DFT results

orthorhombic Ca8Si11 (Imm2) by r²SCAN → volume 22 Å³ per atom
FeSi-type rhenium monosilicide by MACE-MPA-0 (a learned potential that was trained on PBE), at its own relaxed structure and not DFT's → volume 14 Å³ per atom [expt.: volume = 13.61 Å³/atom (diffraction)]
orthorhombic AgAu (Pbcm), SL with (m, n) = (2, 2) by PBEsol → volume 17 Å³ per atom
Bi2OSe2 (P4/nmm) by vdW-DF3-opt2 → volume 24 Å³ per atom
monoclinic Ti2Te3Se (Pm) by r2SCAN+rVV10 → volume 26 Å³ per atom
orthorhombic zirconium disilicide (ZrSi2) (Cmcm), under uniaxial strain of -1.5% in the [100] direction by HSE06 → volume 16 Å³ per atom [expt.: unstrained ZrSi2 (Cmcm): volume = 16.79 Å³/atom (diffraction)]
cubic InGa3As4 (P-43m) by r²SCAN → volume 24 Å³ per atom
rhombohedral Zr2Nb3Fe (R-3m) by r²SCAN → volume 19 Å³ per atom
Zn5Mn4O9 (Cmc21) by r²SCAN → volume 12 Å³ per atom
cubic CsCrN2 (Fd-3m) by r²SCAN → volume 17 Å³ per atom
Sr2Mg2SiGe (Pmma) by PBEsol → volume 25 Å³ per atom
tetragonal AuInSn (P4/nmm) by r²SCAN → volume 23 Å³ per atom
tetragonal MgNi7As2 (I4/mmm) by r²SCAN → volume 13 Å³ per atom
CoFeB2 (Amm2) by rMS-RPBEl (remark: doubtful) → volume 8 Å³ per atom
rhombohedral BaSrI4 (R-3m) by HSE06 → volume 45 Å³ per atom
hexagonal ScZnSn (P6_3/mmc) by r²SCAN → volume 20 Å³ per atom
tetragonal Nb3Rh2Pt (P4/mmm) by PBEsol → volume 15 Å³ per atom
cubic Gd5Bi3O12 (Im-3m) by r²SCAN → volume 16 Å³ per atom
trigonal FrAu3Se2 (P-3m1) by r2SCAN+rVV10 → volume 30 Å³ per atom
TaZr2Te6 (P-3m1) by rVV10 → volume 30 Å³ per atom
Cu5NiAl6Se10S2 (Pmm2) by r²SCAN → volume 21 Å³ per atom
trigonal InSnCu2 (P-3m1), P-3m1 chemical order, 25% hetero-pairs by LDA → volume 18 Å³ per atom
orthorhombic HfPt5 (Cmmm) by r²SCAN → volume 16 Å³ per atom
monoclinic PuHfF7 (P2_1) by r²SCAN → volume 17 Å³ per atom